Calculated properties

Within r2SCAN+U, the (100) surface of cavoite (V₃CaO₇) (outermost layer Ca, subsurface 2 O, O and 2 V, from the bulk band edges) is found to have a surface electron affinity of 0.97 eV.

The (0001) surface of Na3ScBr6 (P-31c) (19.4 Å film) was studied in HSE06 hybrid DFT, where its surface electron affinity equals 3.80 eV.

Within SCAN+rVV10, the (110) surface of SrGeV2O8 (C2/m) (9.2 Å film) is found to have a surface electron affinity of 5.53 eV.

Within r2SCAN meta-GGA, the (210) surface of CaLiSb (Pnma, no. 62) (outermost layer Sb, subsurface Ca, from the bulk band edges) is found to have a surface electron affinity of 3.00 eV.

The (110) surface of Ag₂CaTeSe₄ (Imma, no. 74) (5.7 Å thin film) was studied in DFT (PBEsol), where its surface electron affinity equals 4.34 eV.

Within r2SCAN meta-GGA, the (112̄0) surface of CdK₂Rb₂P₂ (R3̄m, no. 166) (8.7 Å thin film) is found to have a surface electron affinity of 2.16 eV.

The (010) surface of NdP₅ (P2₁/m, no. 11) (outermost layer P, subsurface P, P and P, from the bulk band edges) was studied in r2SCAN meta-GGA (remark: 4f levels left out), where its surface electron affinity equals 4.98 eV.

The (010) surface of Al₂In₃N₃P₂ (Cm, no. 8) (7.2 Å thin film) was studied in HSEsol, where its surface electron affinity equals 4.00 eV.

In experiments on GeS (Pnma), the surface electron affinity is 4.11 eV (photoemission ionisation energy minus band gap). Within HSE06 hybrid DFT, the (100) surface of orthorhombic GeS (Pnma, no. 62) (outermost layer Ge, subsurface S, from the bulk band edges) is found to have a surface electron affinity of 3.42 eV.

Within HSE06 hybrid DFT, the (110) surface of Ag2Al2TeSe3 (C2) (ending in Ag over Se, from the bulk band edges) is found to have a surface electron affinity of 3.86 eV.

Within r2SCAN meta-GGA, the (110) surface of cubic Mg₂Ge (outermost layer a half layer of Mg₂Ge, subsurface Mg₂Ge, from the bulk band edges) is found to have a surface electron affinity of 3.36 eV.

The (001) surface of CdBeGe₂As₄ (I4̄, no. 82) (outermost layer a half layer of As, subsurface CdGe, from the bulk band edges) was studied in HSE06 hybrid DFT, where its surface electron affinity equals 4.23 eV.